compound	symmetry	system	functional	result
MoP	P-6m2	+3% biaxial strain in the (11-20) plane, other dimensions held	r2SCAN	lowest optical phonon at the zone centre (negative if imaginary) 346.8 cm⁻¹
orthorhombic WVB4	Immm, #71	-	PBEsol	lowest optical phonon at the zone centre (negative if imaginary) 50.26 cm⁻¹
tetragonal Al4Gd3Si2O4N7	P4bm, #100	-	PBEsol ΔSCF, scaled to measurement	estimated energy of Ce³⁺'s lowest 4f-5d absorption 2.55 eV
trigonal CsTa3O12Se2	P-3m1, #164	tungsten atom occupying a tantalum lattice site (WTa), 2d (1/3, 2/3, z) with z = 0.3	r2SCAN with HSE06 band edges	unpaired electrons (charge +1) 0.00; unpaired electrons (charge 0) 1; unpaired electrons (charge -2) 1
tetragonal AlSi2Bi	I4/mmm, #139	-	r2SCAN+rVV10	volume 23 Å³/atom
orthorhombic Sn2PdTl2Rb2Te9	Fmmm, #69	temperature: 300	Boltzmann equation in r2SCAN+rVV10	mean lattice thermal conductivity in r2SCAN with dispersion forces at 300 K 0.47 W/(m K); lattice thermal conductivity in its worst direction at 300 K by the Boltzmann equation in r2SCAN 0.39 W/(m K); ratio of the best direction's lattice thermal conductivity to the worst's at 300 K by the Boltzmann equation in r2SCAN 1.61; mean width of the phonons, as a share of their frequency, at 300 K by the Boltzmann equation in r2SCAN 4.61 %; share of the lattice thermal conductivity that is tunnelling between modes at 300 K by the Boltzmann equation in r2SCAN 25.78 %
tetragonal carbon dioxide (CO2)	P42/mnm, #136	-	r2SCAN+rVV10	field gradient Vzz (C) -3.56 ×10²¹ V/m²; field gradient's asymmetry (C) 0.05; field gradient Vzz (O) 7.44 ×10²¹ V/m²; field gradient's asymmetry (O) 0.06; quadrupole coupling size (O) 4.61 MHz; highest NQR line (O) 1.38 MHz
monoclinic Al4GaSc3N8	Cm, #8	-	HSE06	formation energy -1.5 eV/atom